Hg2OCl (space group C2/c), electrons
functional: HSE06+SOC
absolute Seebeck coefficient S(T = 900 K) at doping level N = 1e+18 cm⁻³: -723 μV/K
absolute Seebeck coefficient S(T = 900 K) at doping level N = 1e+19 cm⁻³: -524 μV/K
absolute Seebeck coefficient S(T = 900 K) at doping level N = 1e+20 cm⁻³: -326 μV/K
absolute Seebeck coefficient S(T = 900 K) at doping level N = 1e+21 cm⁻³: -132 μV/K

alpha-magnesium orthogermanate
functional: r2SCAN
average volume per atom: 11 A^3/atom
measured: Mg2GeO4 (Fd-3m): volume 10.01 Å³/atom (diffraction)

V2ReRu (space group P4/mmm)
functional: r2SCAN
net spin moment: 0.2 μB per atom

Ba-Zn-Al compound BaZn3Al4 (space group P4/mmm)
functional: r2SCAN
interband contribution to ε_2 at 0.5 eV: 46
interband contribution to ε_2 at 0.75 eV: 37
interband contribution to ε_2 at 1 eV: 30
interband contribution to ε_2 at 1.25 eV: 21
interband contribution to ε_2 at 1.5 eV: 15
interband contribution to ε_2 at 2 eV: 27

BiAsO3 (space group P21/m)
functional: r²SCAN+rVV10
calculated lowest direct bandgap: 3.09 eV
calculated band gap in the presence of spin-orbit coupling: 1.65 eV

Ti-Co-Ga compound Ti2CoGa (space group P4/mmm), (110) face, 3.9 Å film
functional: r²SCAN+rVV10
E_vac − E_F: 4.2 eV

CsGaAl2I8 (cesium gallium aluminum iodide) (space group R-3)
functional: r²SCAN+rVV10
ΔH_f: -0.9 eV atom⁻¹

NiTi6N4 (nickel titanium nitride) (space group Cmcm)
functional: HSE06
calculated band gap E_g: 0.0 eV

Na2PdF4 (sodium palladium fluoride) (space group P21/c)
functional: r²SCAN shifted to the HSE06 gap
zero-frequency electronic refractive index: 1.54
electronic dielectric constant: 2.36
RI at 589 nm: 1.55
optical anisotropy Δn in the long-wavelength limit: 0.094
birefringence (λ = 589 nm): 0.102
Abbe number V_d: 44

Ga3O7P (space group R3m)
functional: r2SCAN
energy above the ground-state hull: 0.0 meV/atom
cohesive energy E_c: 5.10 eV atom⁻¹
density ρ: 4.81 g/cm3
measured: density 4.843 g/cm³ (trigonal, calculated from X-ray cell)

Mg2WMoO6 (magnesium tungsten molybdenum oxide) (space group P21/c)
functional: HSE06
calculated lowest direct bandgap: 1.42 eV

CuRb2I2Cl2 (space group Cmce)
functional: r²SCAN+U+rVV10
ΔH_f: -1.4 eV atom⁻¹

Tl3Sc2CrS6 (thallium scandium chromium sulfide) (space group C2/m)
functional: r2SCAN
calculated band gap E_g: 0.8 eV

NaSr3TaO6 (space group R-3c)
functional: an estimate of Ce³⁺'s light (r²SCAN+U ΔSCF and a learned potential's force constants)
estimated Ce³⁺ Stokes shift: 0.41 eV
predicted full width at half maximum of each of the two Ce³⁺ emission sub-bands at 300 K: 256 meV

Nb2PdTe5 (niobium palladium telluride) (space group C2/m)
functional: r²SCAN+rVV10
N_4d(E_F) of Pd in states/(eV·Pd atom): 0.23
N_4d(E_F) of Nb in states/(eV·Nb atom): 0.69
N_5s(E_F) of Te in states/(eV·Te atom): 0.011
N_5p(E_F) of Te in states/(eV·Te atom): 0.19

Y4N2Te2Se (space group C2/m), (010) face, outermost layer Y4N2Te2Se, subsurface Y4N2Te2Se
functional: r2SCAN
outward displacement of the outermost Te atoms relative to the slab centre: -0.15 Å
outward displacement of the outermost N atoms relative to the slab centre: -0.12 Å
outward displacement of the outermost Se atoms relative to the slab centre: 0.17 Å